Simulation summary

(PCl6)(P5N4Cl12) in P2_1/m
functional: r2SCAN+rVV10
3p orbital population per P atom (occupied states): 1.6
occupied P 3p band centre relative to the VBM: -6.06 eV
2p orbital population per N atom (occupied states): 4.4
occupied N 2p band centre relative to the VBM: -3.22 eV
3p orbital population per Cl atom (occupied states): 5.2
occupied Cl 3p band centre relative to the VBM: -2.74 eV

Sr3Cu4Si4 in Immm
functional: r2SCAN
real part of the dielectric constant at a wavelength of 633 nm: -1.3
ε″(633 nm): 9.1

In2AlAs3 in Cm, Cd_Al defect, substituted fraction x = 1/5
functional: rSCAN
remark: doubtful: it includes the strain energy of another functional's geometry
substitution energy: 1.5 eV

Cu (111)–Sr2TiO4 (001) interface
functional: r2SCAN+rVV10 with HSE06 band edges
φBn: 0.81 eV

Ca2SCl2 in P-3m1
functional: PET-OMat-S+D3(BJ) (machine-learned potential)
lowest q = 0 optical phonon frequency ν_opt (minus sign if imaginary): 92.04 cm-1

Ba4TiN4 in P-1
functional: r2SCAN
energy offset between the first and second valence bands: 0.28 eV

NaCl-type InTe, [111] axis strained uniaxially by -2%
functional: r2SCAN
V/N: 30 Å³/atom
measured: unstrained InTe (Fm-3m): volume = 29.22 Å³/atom (diffraction)

MgGa4Al3 in Pmma
functional: r2SCAN
ωp: 8.61 eV
Fermi velocity vF (rms): 11.7 ×10⁵ m/s
ρ0λ product: 8.35 ×10⁻¹⁶ Ω m²
lowest Drude plasma frequency: 7.97 eV
ωp,max: 9.06 eV
product of resistivity and electron mean free path along the most favourable axis: 7.96 ×10⁻¹⁶ Ω m²

MnCr3(PO4)4 in Pm
functional: r2SCAN+U shifted to the HSE06 gap
direct absorption edge (α = 1 μm⁻¹): 2.93 eV
theoretical absorption edge offset above Eg: 0.04 eV
direct absorption edge (α = 10 μm⁻¹): 5.22 eV
linear absorption coefficient (direct transitions, 589 nm): 0.00 per μm
ideal solar cell efficiency for a 0.5 μm thick absorber with direct absorption only: 4.8 %

Zr3TaIn2C2 in P3m1
functional: r2SCAN+rVV10
V/N: 17 Å³/atom

La2Zr2O5Se2 in I4/mmm, at 300 K
functional: r2SCAN
wavenumber below which vibrational modes carry 50% of the heat current: 61 cm-1
wavenumber below which vibrational modes carry 90% of the heat current: 238 cm-1

NdCuSn in P6_3mc
functional: r2SCAN
D(EF) with spin-orbit interaction: 0.15 per eV per atom

A15 V3Ge in Pm-3n
functional: HSE06
average DOS within approximately ±0.2 eV of the Fermi level: 0.997 states/eV per atom

antimonselite (Sb2Se3), -3% biaxial strain parallel to (100)
functional: HSE06+D3
theoretical energy band gap: 1.2 eV
measured: unstrained Sb2Se3 (orthorhombic, Pnma): band gap = 1.2 eV (0 K, approximate)

NaHgPO4 in Cmcm, evaluated at temperature T = 300 K
functional: r2SCAN
isochoric heat capacity per unit volume: 2.36 MJ/(m³ K)

LiO in Cmce
functional: PBEsol
electron effective mass: 1.44 m₀

YFe2O4 in C2/m
functional: r2SCAN+U
percent change in lattice parameter a per 1% change in volume: 0.29
per cent change in b-axis length for a unit-cell volume change of 1 per cent: 0.33
Δc/c0 in percent at a ΔV/V0 of 1%: 0.37

PtAg2Zn in P4/mmm
functional: r2SCAN
V/N: 16 Å³/atom

Rh2AuGa2 in P4/mbm
functional: r2SCAN
free-carrier plasma energy without interband screening: 4.93 eV
minimum unscreened plasma energy over polarizations: 4.77 eV
lowest plasmon energy ħω_pl: 13.74 eV
negative of the ratio of the real to the imaginary part of the permittivity at 633 nm: 0.54
solar absorptance of an opaque sample: 40 %
daylight transmittance of a 10 nm film: 40 %

Cu3MgFe2O8 in R-3m, (11-20) facet
functional: r2SCAN
vacuum work function: 5.4 eV

BaZnP2O7 in P-1, H_i defect, optimal growth conditions for forming the defect
functional: r2SCAN with HSE06 band edges
defect formation enthalpy with the Fermi energy at midgap: 1.24 eV

TiSnO4 in Cmmm, n-type conduction
functional: HSE06 + SOC
Seebeck coefficient at 600 K and a carrier concentration of 1e+18 cm⁻³: -535 uV/K
Seebeck coefficient at 600 K and a carrier concentration of 1e+19 cm⁻³: -339 uV/K
Seebeck coefficient at 600 K and a carrier concentration of 1e+20 cm⁻³: -159 uV/K
Seebeck coefficient at 600 K and a carrier concentration of 1e+21 cm⁻³: -53 uV/K

AuScS2 in R3m
functional: r2SCAN
E_f: -1.3 eV atom⁻¹

MgZr2Ag in P4mm
functional: r2SCAN
color coordinate L*: 82
color coordinate a*: 1
b* value: 4
CIELAB chroma: 4